DFT results

| Formula | Symmetry | Case | experiment | Functional | Remark | Calculated Eg^SOC [eV] |
|---|---|---|---|---|---|---|
| MgTa₂B₄O₁₂ | P-1 | - | - | HSE | - | 5.66 |
| ErTeI | Pmmn | temperature: 300, carriers: holes, doping: 19 | - | derived from HSE06 and from r²SCAN's bands with HSE06's correction to the gap (with spin-orbit coupling) | 4f levels left out | 1.59 |
| chalcopyrite silver aluminium telluride | - | gap: HSE06, wavelength: 589, thickness: 500 | band gap = 2.27 eV (300 K, room-temperature measurement quoted from Tell et al.) | HSE06, changed by as much as spin-orbit coupling changes PBE's | - | 1.95 |
| chalcopyrite-type zinc silicon phosphide | - | temperature: 300, carriers: electrons, doping: 19 | band gap = 2.1 eV (chalcopyrite, earlier experiments on single crystals) | derived from HSE06 and from r²SCAN's bands with HSE06's correction to the gap (with spin-orbit coupling) | - | 1.96 |
| Cu₂IBr | P-4m2 | temperature: 300, carriers: holes, doping: 19 | - | r²SCAN's bands with HSE06's correction to the gap (with spin-orbit coupling) | - | 2.24 |
| MgSb₂I₂ | R-3m | temperature: 300, bands: hse06, carriers: holes, doping: 19 | - | derived from HSE06 and from r²SCAN's bands fitted to HSE06's (with spin-orbit coupling) | - | 1.56 |
| Rb2GeTeO6 | R3 | gap: HSE06, wavelength: 589, thickness: 500 | - | HSE06, changed by as much as spin-orbit coupling changes PBE's | - | 4.58 |
| Cu₃Na₂KP₂ | R-3m | temperature: 300, carriers: electrons, doping: 19 | - | r²SCAN's bands with HSE06's correction to the gap (with spin-orbit coupling) | - | 1.27 |
| BiLiCs₂Br₆ | P-3m1 | temperature: 300, bands: hse06, carriers: holes, doping: 19 | - | derived from HSE06 and from r²SCAN's bands fitted to HSE06's (with spin-orbit coupling) | - | 3.04 |